HSE06 + SOC predicts that NaCuTe (space group P4/nmm) has a S (undoped, 900 K) of -515 μV K⁻¹.
LDA gives cubic MgLaYAl (space group #216) (remark: without LO-TO splitting) a top zone-centre optical mode of 224 cm^-1.
RPBE gives Ni2MnIn (space group Fm-3m) a site-resolved spin magnetic moment of Ni of 0.35 Bohr magnetons and a site-resolved spin magnetic moment of Mn of 3.65 Bohr magnetons. Measurements on it find an ordered moment of 0.34 μB (for Ni, 15 K, XMCD) and an ordered moment of 3.7 μB (for Mn, 15 K, XMCD).
r²SCAN predicts that a-MgSiOxNy (Mg:Si = 64:36, O:N = 83:17) (remark: a learned potential made the glass) has an energy of formation per atom of -2.559 eV per atom.
HSE06 predicts that an oxygen vacancy (V(O)) in hexagonal KMgP₃O₉ (space group #188) (crystallographic site 12l, atomic coordinates 0.07, 0.41, 0.12) (remark: further charges may be stable) has a (+/2+) level relative to the valence band maximum of 1.50 eV, a (+/2+) level's depth below the conduction band minimum of 5.51 eV, a (0/+) level relative to the valence band maximum of 1.62 eV and a (0/+) level's depth below the conduction band minimum of 5.40 eV.
r²SCAN predicts that orthorhombic CaMgO₂ (space group #62) has a mean Bader effective charge QB of Ca of 1.54 e, a mean Bader effective charge QB of Mg of 1.72 e and a mean Bader effective charge QB of O of -1.63 e.
OFR2 gives monoclinic AgAu₄PdSn₂ (space group #6) (Pm ordered phase, 67% dissimilar pairs) a density of states N(E) averaged over approximately EF ± 0.4 eV of 0.338 states/eV per atom.
r2SCAN+rVV10 gives monoclinic Rb₂CdZn₂S₄ (space group #12) a mean Bader effective charge QB of Rb of 0.81 e, a mean Bader effective charge QB of Cd of 0.97 e, a mean Bader effective charge QB of Zn of 0.92 e and a mean Bader effective charge QB of S of -1.11 e.
r²SCAN predicts that orthorhombic Y₂TiO₅ (space group #62) has an avg. on-site spring constant k of Y of 216 N/m, an avg. on-site spring constant k of Ti of 496 N/m and an avg. on-site spring constant k of O of 200 N/m.
r2SCAN+rVV10 gives monoclinic PdInTiTe₃ (space group #11) an EFG tensor eigenvalue Vzz for Pd of -4.25 ×10²¹ V/m², a palladium electric field gradient (EFG) asymmetry parameter of 0.28, a size of the Pd NMR quadrupolar coupling CQ of 67.9 MHz, a maximum palladium nuclear quadrupole resonance (NQR) frequency of 20.1 MHz, an EFG tensor eigenvalue Vzz for In of 3.52 ×10²¹ V/m² and an indium electric field gradient (EFG) asymmetry parameter of 0.10.
r²SCAN gives the (110) face of tetragonal ScNb₄C₄ (space group #87) (outermost layer a half layer of Sc, subsurface NbC) a vertical relaxation of surface scandium (negative towards the centre of the slab) of -0.05 Å.
HSE06 + SOC predicts that a ZnSe/ZnTe₀.₃₁₂₅S₀.₆₈₇₅ heterostructure, strained to ZnSe (001) has a theoretical band gap Eg of ZnSe of 2.323 eV.
rVV10 gives plumboselite (Pb₃SeO₅) (space group #36) a volume of 18.8 Å3/atom. In the lab, Pb3SeO5 (Cmc21) shows a volume of 17.99 Å³/atom (296 K, diffraction).
r²SCAN predicts that the (021) face of orthorhombic Y₂Co₃Si₅ (space group #72) (outermost layer Y₂Co₃Si₅, subsurface Y₂Co₃Si₅) has an E_vac − EF of 4.19 eV.
r²SCAN predicts that triclinic CdMo₃Se₄ (space group #2) has a ΔHf of -0.56 eV per atom.
r2SCAN+rVV10 gives Sc3SbTe2 (space group P-3m1) a volume of 25.2 Å3/atom.
r²SCAN predicts that the (100) face of cubic YbTl (space group #221) (outermost layer Yb, subsurface Tl) has an E_vac − EF of 2.83 eV.
r2SCAN+U+rVV10 predicts that monoclinic KLiMoCl₆ (space group #9) has a distance to the convex hull of 35 meV/atom and a theoretical density of 2.47 g/cc.
r²SCAN gives BaPdF6 (space group R-3) (remark: elastically unstable) a 15 component of the elastic stiffness tensor in Voigt notation of 11.3 GPa.
r²SCAN gives Pb3SSeTe (space group P3m1) a ΔHf of -0.61 eV per atom.
r2SCAN+rVV10 with dielectric-dependent hybrid r2SCAN band edges predicts that CuInSe₂ (110)/CuAlTe₂ (110) (remark: this method missed its lab check) has a conduction band lineup (CuInSe₂ measured from CuAlTe₂) of -1.66 eV.
r²SCAN predicts that cubic Y₂RuIr (space group #225) has a volume of 19.7 Å3/atom.
HSE06 gives molybdenum on the tungsten site (Mo(W)) in a-O₀.₇₅W₀.₂₅ (remark: this method missed its lab check; a learned potential made the glass; only 2 of 6 sites gave a value) a standard deviation over sites of the vertical charge transition level above the VBM, charge -2 to -1 of 0.25 eV.
r2SCAN+rVV10 predicts that triclinic C₇H₁₉Cl₂CuN₃ (space group #2) has a carbon 2p occupation number per atom of 3.0, an occupied C 2p band center relative to the valence band maximum of -5.61 eV, a chlorine 3p occupation number per atom of 5.7 and an occupied Cl 3p band center relative to the valence band maximum of -1.75 eV.